formula	space group	case	measured	theory	remark	result
Pt3Ge	C2/m	-	-	DFT-r2SCAN	metallic, and in good metals electrons carry most of the heat	Pugh's ratio B/G 4.12; longitudinal sound velocity 3.97 km/s; shear-wave speed c_s 1.70 km/s; average sound speed v_avg 1.92 km/s; T_D 230 K; lower limit of lattice thermal conductivity 0.66 W/mK
PtN2	Pa-3	+2.4% biaxial strain in the (001) plane, other dimensions held	-	DFT-PBEsol	-	strain energy per atom 26.58 meV atom⁻¹; mean biaxial stress (tension positive) 17.88 GPa
Mg2Ag7	Cmcm	-	-	DFT-r2SCAN	-	magnesium electric field gradient (V_zz) -0.15 ×10²¹ V/m²; quadrupole asymmetry parameter for magnesium 0.19; modulus of the magnesium nuclear quadrupole coupling e²Qq/h 0.708 MHz; highest ν_NQR(Mg) 0.211 MHz
Ag4C2SO5	Pm	-	-	DFT-PBEsol	doubtful	average high-frequency dielectric constant 5.915; direction-averaged n(0) 2.432
In2ZrBr6	R-3	-	-	rev-vdW-DF2	-	atomic volume 32.2 Å^3/atom
EuCu5	P6/mmm	-	-	DFT-r2SCAN	-	europium electric field gradient (V_zz) 10.7 ×10²¹ V/m²; quadrupole asymmetry parameter for europium 0.00; modulus of the europium nuclear quadrupole coupling e²Qq/h 234 MHz; highest ν_NQR(Eu) 70.2 MHz
wurtzite AlN	P63mc	Au on Al's site	-	DD-RSH-CAM	-	transition level ε(+1/+2) measured from the VBM 0.34 eV; transition level ε(+1/+2) measured down from the CBM 6.13 eV; transition level ε(0/+1) measured from the VBM 1.84 eV; donor ionization energy (0/+1) 4.63 eV; acceptor ionization energy (−1/0) 2.55 eV; transition level ε(−1/0) measured down from the CBM 3.92 eV
21R-SiC	R3m	(10-11) surface, ending in C over Si, C, Si and C, from the bulk band edges	SiC (6H, P63mc): surface electron affinity 3.3 eV	DFT-r2SCAN	-	surface electron affinity (EA) 3.72 eV
MnPtGa	P-62m	-	MnPtGa (Ni2In type, P63/mmc): saturation moment per atom 1.05 μB (powder, magnetometry)	r²SCAN + spin-orbit coupling	-	spin magnetization μ₀M 1.04 T
O3-NaTiO2	-	-	-	DFT-r2SCAN	-	ΔE_f -2.70 eV/atom
HfScCo	Ima2	-	-	PBEsol+DMFT	-	highest long-lived on-site d-electron moment in the paramagnetic (PM) phase 0.090 μB; maximum instantaneous local moment of a d shell 1.422 μB; effective mass enhancement 1.059
Sc3Co6ZnIn2	C2/m	-	-	r²SCAN+rVV10	-	atomic volume 13.9 Å^3/atom
C2H5O3Re	P21/c	-	-	r²SCAN+rVV10	-	bulk modulus K 14 GPa
wurtzite CdO	-	-	-	HSE06 + spin-orbit coupling	-	intrinsic σ/τ along the a axis at 600 K 0.00014 ×10¹⁸ per Ω m s; intrinsic σ/τ along the a axis at 900 K 0.0096 ×10¹⁸ per Ω m s; intrinsic electrical conductivity in the c direction divided by the relaxation time at 600 K 0.00012 ×10¹⁸ per Ω m s; intrinsic electrical conductivity in the c direction divided by the relaxation time at 900 K 0.0084 ×10¹⁸ per Ω m s
RuSi2	Cmce	-	-	HSE06 + spin-orbit coupling	-	intrinsic conductivity per unit relaxation time (σ/τ) at T = 600 K 6.2e-05 ×10¹⁸ per Ω m s; intrinsic conductivity per unit relaxation time (σ/τ) at T = 900 K 0.0054 ×10¹⁸ per Ω m s
cubic iridium triphosphide (100) covered by cubic barium zirconate (100)	-	-	-	r²SCAN+rVV10 with HSE06 band edges	-	ΔE_v (BaZrO3 relative to IrP3) -2.77 eV; ΔE_c (BaZrO3 relative to IrP3) 1.21 eV
Sr2Bi2O7	Imma	-0.8% uniaxial strain along [001]	-	DFT-PBEsol	-	lowest optical-branch frequency at the BZ center (negative for an imaginary mode) 38.49 cm⁻¹
zinc-blende BeS	F-43m	-	-	GW (G0W0 from r²SCAN)	-	calculated min. direct gap 7.61 eV; quasiparticle renormalization factor Z at the VBM 0.80; Z(CBM) 0.83
Cu2CdGeTe2S2	C2	-	-	DFT-r2SCAN	-	Pugh's ratio B/G 2.43; longitudinal sound velocity 4.19 km/s; shear-wave speed c_s 2.16 km/s; average sound speed v_avg 2.42 km/s; T_D 250 K; lower limit of lattice thermal conductivity 0.57 W/mK
Ba2CuMn(P2O7)2	P1	-	-	DFT-HSE06	-	largest unsigned sphere-projected magnetic moment among manganese sites 4.17 μB; largest unsigned sphere-projected magnetic moment among copper sites 0.79 μB
CuSi2O5	Pnnm	-	-	DFT-r2SCAN	-	atomic volume 13.6 Å^3/atom
Sr4La5C18	C2/m	-	-	DFT-r2SCAN	-	net magnetization 0.00 Bohr magnetons per atom
RuV3S6	P-1	-	-	DFT-r2SCAN	-	Ru 4d PDOS at E_F (states/eV/Ru atom) 0.37; V 3d PDOS at E_F (states/eV/V atom) 0.54; S 3p PDOS at E_F (states/eV/S atom) 0.15
Pb4CdSnTe6	P-3m1	-	-	DFT-PBEsol	-	C13 36.90 GPa; C33 66.35 GPa; C44 27.65 GPa; Hill-averaged Poisson ratio 0.304; longitudinal sound velocity v_l (polycrystalline) 3.076 km/s; transverse elastic wave velocity in the polycrystal 1.631 km/s